First-principles data

Cs2Ga2O(BO3)2 (space group P2_1/c); r²SCAN; elastic constant (C46): -1.5 GPa
A15 Nb3Al (space group Pm-3n); r²SCAN; Debye temperature: 261 K; vs expt.: Debye temperature 283 K (calorimetric, low-temperature specific heat)
Cs2GeB4S9 (space group C2); r2SCAN+rVV10; mean Bader basin volume (Cs): 40.1 Å³; mean Bader basin volume (Ge): 12.8 Å³; mean Bader basin volume (B): 4.1 Å³; mean Bader basin volume (S): 30.5 Å³
TbCu3Fe4O12 (space group Im-3), at 300 K; r2SCAN+U; isochoric heat capacity: 3.17 MJ/(m³ K); cubic forces at classical thermal displacements percent of harmonic: 14
NpO2(IO3) (space group Pna2_1); r2SCAN and HSE06; electronic permittivity: 3.53; ionic permittivity: 4.64; refractive index: 1.88; birefringence: 0.101; reflectance below the gap: 0.093; electronic polarisability: 12.8 Å³ per formula unit
Bi2Ti2O7 (space group C2/m), Pb_{Bi}; r2SCAN with HSE06 band edges; transition level above valence band (+1/-1): 1.04 eV; transition level below conduction band (+1/-1): 2.82 eV
Bi6HfO8(PO4)2 (space group C2), Bi_{i}; r2SCAN with HSE06 band edges; emission width at 300 K (hole capture at charge +2): 0.53 eV
CsK2PdF5 (space group P4/mbm); r2SCAN shifted to the HSE06 gap; refractive index at long wavelengths: 1.54; electronic permittivity: 2.38; refractive index at 589 nm: 1.56; birefringence at long wavelengths: 0.024; birefringence at 589 nm: 0.026; Abbe number: 60
BaAsO3 (space group P1); r²SCAN; electron Frohlich coupling: 5.22; electron polaron binding: 219 meV; hole Frohlich coupling: 10.6; mean longitudinal polar phonon: 38 meV
ordered Ga0.2Al0.8Sb (space group I-4); MACE-MPA-0 (machine-learned potential); lowest optical phonon at the zone centre (negative if imaginary): 75.69 cm⁻¹
Hf2Fe3Si (space group P6_3/mmc); r²SCAN; resistivity times mean free path along worst axis: 33.0 ×10⁻¹⁶ Ω m²; spin polarisation of current: 33 %
Cs2LiScCl6 (space group R-3m), O_{Cl}, site multiplicity 18, Wyckoff letter h, frac. coords 0.16 0.84 0.04; HSE (remark: further charges may be stable); transition level above valence band (+1/-1): 1.69 eV; transition level below conduction band (+1/-1): 3.73 eV
Sr2Ir3AgSb4 (space group P-4m2); r²SCAN; electrons per atom (filled shells, Sb 5p): 3.6; band centre from the Fermi level (filled shells, Sb 5p): -3.81 eV
Ca3Ni2V3O12 (space group I-42d); r2SCAN+U; energy above hull: 0.0 meV/atom; density: 4.08 g/cm³
C10H11N3O3 (space group Cc); HSE; theoretical band gap: 3.2 eV
Se in place of As at the interface of TiN(001) on In0.5Ga0.5As(001), 0.72×10¹⁴ per cm²; r²SCAN (remark: the reference site may not be converged; an idealized interface; this method failed its lab check on Si and Ge); segregation energy (from the interior of In0.5Ga0.5As): -1.07 eV
Cd4S2SeTe (space group P-4m2); r2SCAN+D3(BJ)-ATM; volume: 28 Å³ per atom
Zn2Sb2O7 (space group C2/c); HSE; theoretical least direct gap: 3.58 eV; density: 5.07 g/cm³; energy above competing phases: 139 meV/atom
LiAgIn2Se4 (space group Aem2); SevenNet-0 (machine-learned potential); shear modulus (Hill average): 9.24 GPa; Young's modulus (Hill average): 25.30 GPa; highest zone-centre vibration of the computed cell: 323.8 cm⁻¹; energy relative to the I-4 order: 32.22 meV/atom; Poisson's ratio (Hill average): 0.368; longitudinal speed of sound in a polycrystal: 3.023 km/s
WCr4Ru (space group F-43m); r²SCAN; states at the Fermi level: 0.83 per eV per atom
SrTiIrGa (space group F-43m); r²SCAN; volume: 18 Å³ per atom
ZnAl2Se4 (space group P-42m); r²SCAN; formation energy: -1.0 eV per atom
Fe5Ni, (010)-cut slab, film thickness ~15 Å, {110}-oriented with respect to the parent cubic axes, Mn in place of the outermost Fe; HSE (remark: doubtful: the result may owe much to the strain of another method's geometry); magnetic moment: 2.6 μB per atom
CsK2I3 (space group P-3m1); WC; lowest optical phonon at the zone centre (negative if imaginary): 36.48 cm⁻¹